Simulation summary

- BaHfPt (P4/nmm): r2SCAN E above hull 65 meV per atom, cohesive energy 5.44 eV atom⁻¹, DOS at the Fermi level 1.00 per eV per atom, bare Sommerfeld coefficient 7.05 mJ/(mol K²), ρ 9.95 g cm⁻³, formation energy per atom including spin-orbit coupling -0.748 eV atom⁻¹
- Mg8AuZn2 (C2/m): r2SCAN E above hull 38 meV per atom, cohesive energy 1.99 eV atom⁻¹, DOS at the Fermi level 0.29 per eV per atom, bare Sommerfeld coefficient 7.5 mJ/(mol K²), ρ 3.99 g cm⁻³, formation energy per atom including spin-orbit coupling -0.171 eV atom⁻¹
- In3Au7 (P-1, #2): r2SCAN E above hull 24 meV per atom, cohesive energy 3.26 eV atom⁻¹, DOS at the Fermi level 0.30 per eV per atom, bare Sommerfeld coefficient 7.0 mJ/(mol K²), ρ 14.46 g cm⁻³, formation energy per atom including spin-orbit coupling -0.145 eV atom⁻¹ [experiment: In3Au7 (In3Au7 type, P-3): density = 15.79 g/cm³ (measured density)]
- delafossite CoPdO2, under uniaxial strain of +1% in the [0001] direction: PBEsol+DMFT Sommerfeld coefficient 1.492 mJ/(mol K²) [experiment: unstrained CoPdO2 (R-3m): Sommerfeld coefficient = 1.28 mJ/(mol K²)]
- BiLaBa (I4/mmm, #139): r2SCAN+rVV10 E above hull 24 meV per atom, cohesive energy 3.96 eV atom⁻¹, DOS at the Fermi level 0.87 per eV per atom, bare Sommerfeld coefficient 6.15 mJ/(mol K²), ρ 6.81 g cm⁻³, formation energy per atom including spin-orbit coupling -0.946 eV atom⁻¹
- PtNi3 (I4/mmm), (100) surface, 3.6 Å film: PBEsol+DMFT Sommerfeld coefficient 177.08 mJ/(mol K²)
- W (Pm-3n, #223): r2SCAN constant-volume heat capacity (Cv, 50 K) 6.8 J/(mol K), constant-volume heat capacity (Cv, 100 K) 16.6 J/(mol K), constant-volume heat capacity (Cv, 200 K) 22.4 J/(mol K), constant-volume heat capacity (Cv, 298 K) 23.7 J/(mol K), constant-volume heat capacity (Cv, 600 K) 24.6 J/(mol K), constant-volume heat capacity (Cv, 1000 K) 24.8 J/(mol K) [experiment: W (bcc, Im-3m): heat capacity = 24.6 J/(mol K) (293 K)]
- Cu5Y3 (Cmcm, #63): r2SCAN E above hull 6 meV per atom, cohesive energy 4.22 eV atom⁻¹, DOS at the Fermi level 0.62 per eV per atom, bare Sommerfeld coefficient 11.76 mJ/(mol K²), ρ 6.47 g cm⁻³
- Ir3FeRu, film with its surfaces parallel to the (001) planes, approximately 10 Å thick, indexed in the ordered unit cell, with Pt on the outermost Ir sites: PBEsol+DMFT Sommerfeld coefficient 25.510 mJ/(mol K²)
- TaMg2LaN4 (I-42m, #121): r2SCAN, harmonic, at constant volume harmonic phonon specific heat Cph at 298 K using the r2SCAN functional 151.2 J/(mol K)
- TaPtAl (F-43m): r2SCAN phonon entropy at 50 K 6.9 J/(mol K), phonon entropy at 100 K 27.0 J/(mol K), phonon entropy at 200 K 63.6 J/(mol K), phonon entropy at 298 K 90.0 J/(mol K), phonon entropy at 600 K 139.8 J/(mol K), phonon entropy at 1000 K 177.6 J/(mol K)
- NbAgS3 (Cmcm, #63): r2SCAN E above hull 2 meV per atom, cohesive energy 4.43 eV atom⁻¹, DOS at the Fermi level 0.02 per eV per atom, bare Sommerfeld coefficient 0.30 mJ/(mol K²), ρ 5.28 g cm⁻³
- ZnAuSrGe2 (I-4m2, #119): r2SCAN E above hull 13 meV per atom, cohesive energy 3.38 eV atom⁻¹, DOS at the Fermi level 0.23 per eV per atom, bare Sommerfeld coefficient 2.70 mJ/(mol K²), ρ 7.94 g cm⁻³, formation energy per atom including spin-orbit coupling -0.494 eV atom⁻¹
- Al2Fe3Hf (Cmmm, #65): PBEsol+DMFT Sommerfeld coefficient 30.582 mJ/(mol K²)
- non-crystalline TiO2-doped HfO2 (7 mol% TiO2): r2SCAN+rVV10 (remark: a learned potential made the glass) S_vib(300 K) 2.43 k_B per atom, zero-point energy 68.2 meV per atom
- Cd2MgSe3 (P-3m1, #164): PET-OMAD-S (machine-learned potential) entropy at 298.15 K 254.28 J/(mol K)